First-principles data

zircon-type HfSiO4, interstitial fluorine atom (F_i); r²SCAN with HSE06 band edges (remark: further charges may be stable); acceptor ionization energy (-/0): 2.35 eV; transition level ε(-/0) measured down from the CBM: 4.89 eV
antifluorite Na2Se (space group Fm-3m), at 300 K; r²SCAN+rVV10; median free path ℓ of the phonons that carry heat: 14 nm; median velocity of the phonons responsible for heat conduction: 2.2 km s⁻¹; median lifetime of heat-carrying phonons: 6.3 ps
ErTlF4 (space group Cmcm, No. 63); DFT (r2SCAN) (remark: 4f levels left out); calculated bandgap: 4.7 eV
HgAl2Se4 (space group Fd-3m); DFT (r2SCAN); volume: 23 Å3/atom [experiment: HgAl2Se4 (I-4): volume 24.99 Å³/atom (diffraction)]
DySCl (space group P21/c); DFT (r2SCAN); 5d orbital population per Dy atom (occupied states): 1.7; 3p orbital population per S atom (occupied states): 4.7; band center ε_3p − E_VBM of occupied S states: -1.60 eV; 3p orbital population per Cl atom (occupied states): 5.4; band center ε_3p − E_VBM of occupied Cl states: -3.16 eV
CdMg5Fe (space group Ama2, No. 40); GAM (remark: not the ground state); total magnetic moment per atom: 0.3 Bohr magnetons per atom
Sc8CO4N3 (space group R-3m); DFT (r2SCAN); elastic stiffness C11: 392 GPa; elastic stiffness C12: 96.8 GPa; elastic stiffness C13: 99.8 GPa; elastic stiffness C33: 365 GPa; elastic stiffness C44: 140 GPa; elastic stiffness C14: -0.2 GPa
δ-Al3Ni2; PET-OMat-S (machine-learned potential); frequency of the lowest Γ-point optical mode (negative values denote imaginary frequencies): 193.1 cm^-1
PdIr2La4 (space group C2/m, No. 12); DFT (r2SCAN); elastic stiffness C44: 22.3 GPa; elastic stiffness C55: 14.2 GPa; elastic stiffness C66: 16.2 GPa; elastic stiffness C15: -4.2 GPa; elastic stiffness C25: 0.0 GPa; elastic stiffness C35: -3.1 GPa
CdGeAsP (space group I212121), (110) surface, ending in As over CdGe, from the bulk band edges; DFT (r2SCAN); surface electron affinity (EA): 4.5 eV
BaC2S2O6F6 (space group C2/c, No. 15); r²SCAN and r²SCAN+rVV10; highest polar longitudinal optical phonon frequency: 1337 cm^-1
GaPrSe2 (space group Pm, No. 6); DFT (r2SCAN); volume: 24 Å3/atom